WPt (Pmma, orthorhombic), no spin by r²SCAN+rVV10 -> atomic volume 15.1 Å^3/atom
B2 cesium chloride by PBEsol -> atomic volume 33.5 Å^3/atom [experiment: volume 34.84 Å³/atom (diffraction)]
KZnP (P-6m2, hexagonal) by AM05 -> atomic volume 23.9 Å^3/atom [experiment: KZnP (P63/mmc): volume 24.48 Å³/atom (diffraction)]
tin thiohypodiphosphate (R-3, rhombohedral) by r²SCAN+rVV10 -> atomic volume 24.1 Å^3/atom [experiment: Sn2P2S6 (P21/c): volume 22.66 Å³/atom (diffraction)]
CuAl (P4/mmm) by r²SCAN -> atomic volume 13.0 Å^3/atom [experiment: CuAl (C2/m): volume 14.03 Å³/atom (diffraction)]
TiMo<sub>2</sub>H<sub>6</sub> (Immm, orthorhombic) by r²SCAN -> atomic volume 7.1 Å^3/atom
B2 MgAg (Pm-3m) by PBE -> atomic volume 18.5 Å^3/atom [experiment: volume 18.00 Å³/atom (diffraction)]
TiSiGe (F222) by PBEsol -> atomic volume 14.6 Å^3/atom